Calculated properties

Within r²SCAN, RhNi4Y (Cmmm) is found to have a V_zz(Y) of 6.06 ×10²¹ V/m², an EFG asymmetry parameter η at the Y site of 0.42, a V_zz(Rh) of -5.31 ×10²¹ V/m² and an EFG asymmetry parameter η at the Rh site of 0.68.

Au3Cr (I4/mmm) was studied in PBEsol+DMFT, where its largest persistent d-electron local moment in the paramagnet equals 4.423 μB and its max. d-shell μ_inst equals 4.494 μB.

Within r²SCAN+rVV10, ZrPTe (P4/nmm) is found to have a real part of the relative permittivity at 633 nm of 10 and an imaginary part of the relative permittivity at 633 nm of 7.8.

Within HSE06 + spin-orbit coupling, free carriers (electrons) in Al2GeO5 (Cmcm) is found to have a Seebeck coefficient at 600 K and a carrier concentration of 1e+18 cm⁻³ of -480 μV K⁻¹, a Seebeck coefficient at 600 K and a carrier concentration of 1e+19 cm⁻³ of -285 μV K⁻¹ and a Seebeck coefficient at 600 K and a carrier concentration of 1e+20 cm⁻³ of -115 μV K⁻¹.

Within r²SCAN, a neutral boron-site vacancy (V_B) in CaBa2B6O12 (R-3) (B-rich limit) is found to have a formation enthalpy of 9.13 eV.

Co(0001) on Li-ended LiAlO2(101) (γ-LiAlO2 structure) was studied in r²SCAN+rVV10 (remark: this method failed a lab check: a work of adhesion's change between two substrates), where its W_sep equals 0.75 J/m2, its metal–substrate work of adhesion W_a (not exceeding 2σ_metal) equals 0.75 J/m2 and its equilibrium contact angle equals 135 degrees.

In the lab, Sr2SnO4 (Cmce) shows an optical gap of 4.6 eV (roughly, at an unstated temperature, by optical absorption). Sr2SnO4 (Cmce) was studied in DD-r²SCANH with spin-orbit coupling, where its theoretical band gap E_g equals 6.08 eV.

Within r²SCAN, Pd3Hf (R-3m) is found to have a n(Hf 5d) per atom summed over filled states of 2.7, an occupied Hf 5d band center relative to the Fermi level of -3.44 eV, a n(Pd 4d) per atom summed over filled states of 9.3 and an occupied Pd 4d band center relative to the Fermi level of -3.56 eV.